Formula  Symmetry  Case  Theory  Result  experiment
BaIr2Zn5  Immm  -  DFT-r2SCAN  real permittivity ε′ at 633 nm -3.5; dielectric loss factor ε″ at 633 nm wavelength 17  -
BiNi  Cmcm, #63  -  DFT-r2SCAN  DOS at EF with SOC 0.66 per eV per atom  -
α-GeSe  Pnma  -  HSE06+SOC  undoped Seebeck coefficient at 900 K in the density-of-states scattering model -464 μV/K  -
PdV₂CaO₈  P3̄, #147  fixed BaV₂PdO₈ cell  r2SCAN+D3(BJ)-ATM  lowest zone-centre optic mode frequency (negative when imaginary) -114.4 1/cm; mean clamped-ion dielectric constant 5.337; static refractive index n(0) averaged over directions 2.310; ne − no -0.228  -
Al₅ZnHf₂  Pbam, #55  -  DFT-r2SCAN  L* value 76; a* value -3; CIELAB b* -5; C* 6  -
TiMo  Imma  -  DFT-r2SCAN  per-atom electron population of the occupied Ti(3d) states 2.8; centre of gravity of the occupied Ti 3d states with respect to the Fermi energy -1.41 eV; per-atom electron population of the occupied Mo(4d) states 5.4; centre of gravity of the occupied Mo 4d states with respect to the Fermi energy -1.94 eV  -
RuBi₂O₆  P4₂/mnm, #136  -  DFT-r2SCAN  average volume per atom 14 Å^3/atom  -
NaBS₂  R3̄c, #167  -  DFT-r2SCAN  average volume per atom 20 Å^3/atom  volume = 20.65 Å³/atom (diffraction)